Simulation summary

PBE predicts that C15 lanthanum dialuminide (remark: without LO-TO splitting) has a top optical phonon of 313 cm⁻¹. EAM (force field) predicts that TaMo (space group Pm-3m) (on the lattice of WMo) (remark: without LO-TO splitting) has a top optical phonon of 193 cm⁻¹. r²SCAN predicts that monoclinic Ac$_{2}$MgZrO$_{6}$ (space group P2$_{1}$/c) (remark: without LO-TO splitting) has a top optical phonon of 689 cm⁻¹. PET-OMAD-S (machine-learned potential) gives B2 ruthenium monosilicide (+0.75% uniaxial deformation along [110]) (remark: without LO-TO splitting) a top optical phonon of 252 cm⁻¹. PBEsol gives rhombohedral PbMgSeTe (space group R3m) (remark: without LO-TO splitting) a top optical phonon of 201 cm⁻¹. r²SCAN predicts that tetragonal LiBe$_{2}$AlS$_{4}$ (space group I$\bar{4}$2m) (remark: without LO-TO splitting) has a top optical phonon of 570 cm⁻¹. PBEsol gives rock-salt ZrN (space group Fm-3m) (-2% biaxial strain in the (001) plane) (remark: without LO-TO splitting) a top optical phonon of 558 cm⁻¹. PBEsol gives tetragonal Sc$_{2}$GaC$_{2}$ (space group I4/mmm) (remark: without LO-TO splitting) a top optical phonon of 694 cm⁻¹. PET-OMAD-S (machine-learned potential) gives L21 ZrAu$_{2}$In (remark: without LO-TO splitting) a top optical phonon of 137 cm⁻¹. PET-MAD-S 1.6 (machine-learned potential) gives TaNbGe2 (space group P-6m2) (remark: without LO-TO splitting) a top optical phonon of 321 cm⁻¹. r²SCAN predicts that rhombohedral Ba$_{3}$(AsO$_{4}$)$_{2}$ (barium arsenate) (space group R$\bar{3}$m) (remark: without LO-TO splitting) has a top optical phonon of 836 cm⁻¹. r²SCAN gives half-Heusler ZrCoAs (remark: without LO-TO splitting) a top optical phonon of 253 cm⁻¹. HSE06 gives triclinic Na$_{2}$TiWO$_{6}$ (space group P$\bar{1}$) (remark: without LO-TO splitting) a top optical phonon of 882 cm⁻¹. LDA gives cubic AgMgPdSn (space group F$\bar{4}$3m) (same cell size and shape as LiMgPdSn) (remark: without LO-TO splitting) a top optical phonon of 252 cm⁻¹. PET-OMat-S (machine-learned potential) predicts that tetragonal RuCuAl$_{2}$ (space group P4/mmm) (remark: without LO-TO splitting) has a top optical phonon of 413 cm⁻¹. PET-OMat-S (machine-learned potential) gives tetragonal Th$_{2}$Zn (space group I4/mcm) (remark: without LO-TO splitting) a top optical phonon of 149 cm⁻¹. PBEsol gives rocksalt sodium bromide (space group Fm$\bar{3}$m) (remark: without LO-TO splitting) a top optical phonon of 138 cm⁻¹. Experimentally, NaBr (Fm-3m) has a highest zone-centre phonon of 135 cm⁻¹ (film, far-infrared transmission). PET-OMat-S (machine-learned potential) gives trigonal AgNi (space group P$\bar{3}$m1) (remark: without LO-TO splitting) a top optical phonon of 253 cm⁻¹. PBE predicts that PdIn (space group Pm-3m) (remark: without LO-TO splitting) has a top optical phonon of 132 cm⁻¹. PET-MAD-S 1.6 (machine-learned potential) predicts that hexagonal diamond silicon (space group P6$_{3}$/mmc) (under +2.25% shear between [1$\bar{1}$00] and [11$\bar{2}$0]) (remark: without LO-TO splitting) has a top optical phonon of 508 cm⁻¹. As measured, unstrained Si (4-layer polytype, P63/mmc) has a highest zone-centre phonon of 516 cm⁻¹ (powder, Raman at room temperature). PBEsol gives tetragonal B$_{3}$N$_{2}$As (space group I$\bar{4}$m2) (-3% uniaxial deformation along [100]) (remark: without LO-TO splitting) a top optical phonon of 986 cm⁻¹. PBEsol predicts that tetragonal HfZr$_{2}$N$_{3}$ (space group I4/mmm) (remark: without LO-TO splitting) has a top optical phonon of 520 cm⁻¹. PBEsol predicts that rhombohedral AgCuAl$_{2}$ (space group R3m) (remark: without LO-TO splitting) has a top optical phonon of 337 cm⁻¹. PBEsol predicts that trigonal magnesium antimonide (ε$_{biax}$ = -1.5% in the (0001) plane) (remark: without LO-TO splitting) has a top optical phonon of 251 cm⁻¹.